Simulation summary

Task: estimate the DFT-r2SCAN result for CaIr2O6 (space group Pnma).
Answer: energy above the hull (EAH) 4 meV atom⁻¹, cohesive energy 5.12 eV/atom, total DOS at the Fermi energy 0.28 per eV per atom, band value of the electronic specific heat coefficient 5.85 mJ/(mol K²), D_calc 8.23 g/cm³ and SOC-corrected formation energy -1.442 eV/atom

Task: estimate the DFT-r2SCAN result for BaMg2Au2Sn2 (space group R-3m).
Answer: energy above the hull (EAH) 52 meV atom⁻¹, cohesive energy 3.28 eV/atom, total DOS at the Fermi energy 0.26 per eV per atom, band value of the electronic specific heat coefficient 4.27 mJ/(mol K²), D_calc 7.73 g/cm³ and SOC-corrected formation energy -0.605 eV/atom

Q: What does DFT-r2SCAN give for RhIrAl2 (space group Fm-3m)?
A: The softest optical mode frequency at q = 0 (negative if unstable) is 188.8 cm-1, the average linear CTE at 300 K is 7.914 ppm/K, the Grüneisen constant γ at 300 K is 1.995, the isobaric heat capacity C_p at T = 300 K is 90.72 J/(mol K) and the entropy at 298.15 K is 103.92 J/(mol K).

Task: estimate the r2SCAN+rVV10 result for CuCsI2Cl6 (space group P-1).
Answer: energy above the hull (EAH) 76 meV atom⁻¹, cohesive energy 2.40 eV/atom, total DOS at the Fermi energy 0.33 per eV per atom, band value of the electronic specific heat coefficient 7.7 mJ/(mol K²), D_calc 3.59 g/cm³ and SOC-corrected formation energy -0.833 eV/atom

Task: estimate the r2SCAN+rVV10 result for SnP2O6F2 (space group P-3).
Answer: phonon contribution to the entropy (T = 50 K) 14 J/(mol K), phonon contribution to the entropy (T = 100 K) 51 J/(mol K), phonon contribution to the entropy (T = 200 K) 123 J/(mol K), phonon contribution to the entropy (T = 298 K) 187 J/(mol K), phonon contribution to the entropy (T = 600 K) 332 J/(mol K) and phonon contribution to the entropy (T = 1000 K) 459 J/(mol K)

Q: What does DFT-r2SCAN give for Mg12Pr (space group I4/mmm)?
A: The energy above the hull (EAH) is 0.0 meV atom⁻¹, the total DOS at the Fermi energy is 0.36 per eV per atom, the band value of the electronic specific heat coefficient is 10.9 mJ/(mol K²) and the D_calc is 2.31 g/cm³.

Q: What does DFT-r2SCAN give for Pd3Co2 (space group R-3m)?
A: The energy above the hull (EAH) is 74 meV atom⁻¹, the cohesive energy is 4.30 eV/atom, the total DOS at the Fermi energy is 0.97 per eV per atom, the band value of the electronic specific heat coefficient is 11.40 mJ/(mol K²) and the D_calc is 10.76 g/cm³.

Task: estimate the DFT-r2SCAN result for amorphous Cu50Hf50 (remark: a learned potential made the glass).
Answer: D(E_F) 0.72 per eV per atom and bare Sommerfeld coefficient 2.0 ×10⁻⁴ k_B/K per atom

Q: What does DFT-r2SCAN give for V7Ni6 (space group R-3m)?
A: The energy above the hull (EAH) is 27 meV atom⁻¹, the cohesive energy is 4.84 eV/atom, the total DOS at the Fermi energy is 0.90 per eV per atom, the band value of the electronic specific heat coefficient is 27.7 mJ/(mol K²) and the D_calc is 7.48 g/cm³.

Q: What does DFT-r2SCAN give for Al2Sr3Ge3 (space group Cmcm)?
A: The energy above the hull (EAH) is 30 meV atom⁻¹, the cohesive energy is 3.59 eV/atom, the total DOS at the Fermi energy is 0.09 per eV per atom, the band value of the electronic specific heat coefficient is 1.68 mJ/(mol K²) and the D_calc is 4.30 g/cm³.

Task: estimate the PBEsol, harmonic, at constant volume result for Ni (space group P63/mmc).
Answer: vibrational heat capacity at 298 K from PBEsol harmonic phonon calculations 22.8 J/(mol K)
Experiment gives Ni (phase not stated) a heat capacity of 26.1 J/(mol K) (300 K, labelled as constant-volume specific heat).

Task: estimate the PBEsol+DMFT result for Ni2TeS6 (space group P-31m).
Answer: γ 13.464 mJ/(mol K²)

Task: estimate the harmonic phonons in HSE06 (as a correction to r2SCAN's) result for hexagonal Li2O2 (space group P63/mmc).
Answer: S_vib (298 K, HSE06) 60.8 J/(mol K), heat capacity at 298 K in the harmonic approximation (HSE06) 73.2 J/(mol K), high-to-low edge ratio of the lowest-lying vibrational band gap with the HSE06 hybrid functional (1 for a gapless spectrum) 1.27, HSE06 highest zone-center phonon frequency without the non-analytical correction 908 cm-1, minimum phonon frequency ω_min from the HSE06 hybrid functional (negative if imaginary, otherwise 0) 0 cm-1 and wavenumber of the lowest-lying q = 0 optical phonon at the HSE06 level (negative for an unstable mode) 128 cm-1
In the lab, Li2O2 (P63/mmc) shows a standard entropy of 56.48 J/(mol K) (298 K), a heat capacity of 16.88 cal/(mol K) (298 K) and a highest zone-centre phonon of 790 cm⁻¹ (powder, Raman).

Task: estimate the r2SCAN+rVV10 result for ordered Sr0.5Ca0.5S (space group P4/nmm).
Answer: constant-volume heat capacity at 50 K 11.0 J/(mol K), constant-volume heat capacity at 100 K 29.4 J/(mol K), constant-volume heat capacity at 200 K 43.0 J/(mol K), constant-volume heat capacity at 298 K 46.6 J/(mol K), constant-volume heat capacity at 600 K 49.0 J/(mol K) and constant-volume heat capacity at 1000 K 49.6 J/(mol K)

Q: What does PBEsol+DMFT give for a (101) film of CaCoSb2 (about 8 Å thick (on the ordered crystal's own axes))?
A: The γ is 7.728 mJ/(mol K²).

Task: estimate the DFT-r2SCAN result for OsLuB2 (space group Pnma).
Answer: energy above the hull (EAH) 0.0 meV atom⁻¹, cohesive energy 6.89 eV/atom, total DOS at the Fermi energy 0.34 per eV per atom, band value of the electronic specific heat coefficient 3.16 mJ/(mol K²), D_calc 13.5 g/cm³ and SOC-corrected formation energy -0.687 eV/atom

Q: What does DFT-r2SCAN give for Cu6Sn5 with Pb substituted for 3 of the 10 Sn atoms?
A: The relative volume change upon formation from the pure elements is -5.25 %, the formation enthalpy is 0.0196 eV/atom and the energy above the convex hull of competing phases is 0.053 eV/atom.

Q: What does DFT-r2SCAN give for Pt3Ir2Ni4 (space group C2/m)?
A: The energy above the hull (EAH) is 63 meV atom⁻¹, the cohesive energy is 5.57 eV/atom, the total DOS at the Fermi energy is 0.96 per eV per atom, the band value of the electronic specific heat coefficient is 20.25 mJ/(mol K²), the D_calc is 16.75 g/cm³ and the SOC-corrected formation energy is -0.031 eV/atom.

Q: What does DFT-r2SCAN give for Sn3Zn2Ca3 (space group Cmcm)?
A: The energy above the hull (EAH) is 41 meV atom⁻¹, the cohesive energy is 2.96 eV/atom, the total DOS at the Fermi energy is 0.18 per eV per atom, the band value of the electronic specific heat coefficient is 3.44 mJ/(mol K²), the D_calc is 4.95 g/cm³ and the SOC-corrected formation energy is -0.590 eV/atom.

Q: What does DFT-PBEsol give for In2Co (space group P4/mmm)?
A: The entropy at 298.15 K is 115.77 J/(mol K).

Q: What does DFT-r2SCAN give for Cu3Sn with Ni on 6 of 30 Cu sites?
A: The relative volume change upon formation from the pure elements is -10.9 %, the formation enthalpy is -0.0371 eV/atom and the energy above the convex hull of competing phases is 0.055 eV/atom.

Task: estimate the DFT-r2SCAN result for GaZr2 (space group I4/mcm).
Answer: energy above the hull (EAH) 0.0 meV atom⁻¹, cohesive energy 5.27 eV/atom, total DOS at the Fermi energy 0.85 per eV per atom, band value of the electronic specific heat coefficient 6.03 mJ/(mol K²) and D_calc 6.86 g/cm³

Q: What does DFT-r2SCAN give for half-Heusler PdMgSb (space group F-43m)?
A: The constant-volume heat capacity at 50 K is 24.6 J/(mol K), the constant-volume heat capacity at 100 K is 51.0 J/(mol K), the constant-volume heat capacity at 200 K is 67.2 J/(mol K), the constant-volume heat capacity at 298 K is 71.1 J/(mol K), the constant-volume heat capacity at 600 K is 73.8 J/(mol K) and the constant-volume heat capacity at 1000 K is 74.4 J/(mol K).

Q: What does DFT-r2SCAN give for Ni2CaAs2 (space group P4/nmm)?
A: The energy above the hull (EAH) is 9 meV atom⁻¹, the cohesive energy is 4.14 eV/atom, the total DOS at the Fermi energy is 0.57 per eV per atom, the band value of the electronic specific heat coefficient is 6.70 mJ/(mol K²) and the D_calc is 6.31 g/cm³.
In the lab, Ni2CaAs2 (I4/mmm) shows a Sommerfeld coefficient of 9.3 mJ/(mol K²) (from 2 to 10 K, from the heat capacity, on a single crystal).

Task: estimate the PBEsol+DMFT result for Fe3Ta2Hf (space group P4/mmm).
Answer: γ 40.710 mJ/(mol K²)

Task: estimate the PBEsol+DMFT result for Zn3NiGd2 (space group Pmm2).
Answer: γ 10.956 mJ/(mol K²)

Task: estimate the DFT-PBEsol result for CdSnPSb (space group I212121).
Answer: softest optical mode frequency at q = 0 (negative if unstable) 40.58 cm-1, average linear CTE at 300 K 4.321 ppm/K, Grüneisen constant γ at 300 K 0.498, isobaric heat capacity C_p at T = 300 K 94.44 J/(mol K) and entropy at 298.15 K 159.12 J/(mol K)

Q: What does DFT-r2SCAN give for Ru3NiAs8 (space group P2/m)?
A: The energy above the hull (EAH) is 28 meV atom⁻¹, the cohesive energy is 4.26 eV/atom, the total DOS at the Fermi energy is 0.38 per eV per atom, the band value of the electronic specific heat coefficient is 10.7 mJ/(mol K²) and the D_calc is 7.97 g/cm³.

Q: What does r2SCAN+U give for IrCoZnO6 (space group P-31c)?
A: The constant-volume heat capacity at 50 K is 21.6 J/(mol K), the constant-volume heat capacity at 100 K is 60.3 J/(mol K), the constant-volume heat capacity at 200 K is 126.0 J/(mol K), the constant-volume heat capacity at 298 K is 164.7 J/(mol K), the constant-volume heat capacity at 600 K is 206.1 J/(mol K) and the constant-volume heat capacity at 1000 K is 217.8 J/(mol K).

Task: estimate the DFT-r2SCAN result for Au5Zn8 with Ni substituted for 4 of the 10 Au atoms and Sn for 2 of the 16 Zn atoms (remark: it fails the test of stability).
Answer: relative volume change upon formation from the pure elements -5.34 %, formation enthalpy -0.193 eV/atom and energy above the convex hull of competing phases 0.022 eV/atom

Task: estimate the DFT-r2SCAN result for CuTbGe (space group P63mc) (temperature: 1680, phases: both).
Answer: H_liquid − H_crystal at T = 1680 K (AIMD) 104.4 kJ/mol, ΔV/V_s (solid → liquid, 1680 K, AIMD) 6.7 %, liquid density at 1680 K from ab initio molecular dynamics 7.49 g/cm³, mean atomic diffusivity D in the liquid phase (AIMD, 1680 K) 2.1 10⁻⁵ cm²/s, AIMD DOS at E_F of the melt at 1680 K 0.50 per eV and atom and mean atomic volume of the crystalline phase from first-principles MD at 1680 K 20.45 Å³/atom

Q: What does DFT-r2SCAN give for Ca2Ni3Ga2 (space group C2/m)?
A: The energy above the hull (EAH) is 83 meV atom⁻¹, the cohesive energy is 3.74 eV/atom, the total DOS at the Fermi energy is 0.53 per eV per atom, the band value of the electronic specific heat coefficient is 8.82 mJ/(mol K²) and the D_calc is 5.24 g/cm³.